First-principles data

intermetallic Ba6RhAu2Zn (space group R3)
functional: DFT-r2SCAN
volume: 41.3 Å³/atom

aluminum americium nitride AlAmN2 (space group Fdd2)
functional: DFT-r2SCAN
volume: 13.6 Å³/atom

AcTc2O8Br (space group C2/m)
functional: DFT-r2SCAN
volume: 22.1 Å³/atom

Sr3Zn3BiAs2H3 (space group R3), P = 2.5 GPa
functional: DFT-PBEsol
volume: 18.3 Å³/atom

intermetallic Ta6VFe (space group I4/mmm)
functional: DFT-r2SCAN
volume: 16.6 Å³/atom

GaAlBAs3 (space group P3m1), P = 7.5 GPa
functional: WC
volume: 18.4 Å³/atom

cesium rubidium bromide Cs2RbBr3 (space group Immm)
functional: r2SCAN+rVV10
volume: 44.8 Å³/atom

hafnium molybdenum carbide Hf2Mo2C3 (space group R-3m)
functional: DFT-r2SCAN
volume: 12.4 Å³/atom

H-type lanthanum pyrosilicate
functional: DFT-r2SCAN
volume: 13.2 Å³/atom
experiment: volume 13.17 Å³/atom (diffraction)

rutile-type zirconium(IV) oxide, P = 8 GPa
functional: DFT-r2SCAN
volume: 12.4 Å³/atom
experiment: ZrO2 (P21/c) at ambient pressure: volume 11.73 Å³/atom (298 K, diffraction)

RbK5P2 (space group P3m1), +1.5% biaxial strain in the (0001) plane
functional: DFT-r2SCAN
volume: 36.8 Å³/atom

barium strontium telluride BaSr2Te3 (space group P-3m1)
functional: r2SCAN+rVV10
volume: 39.0 Å³/atom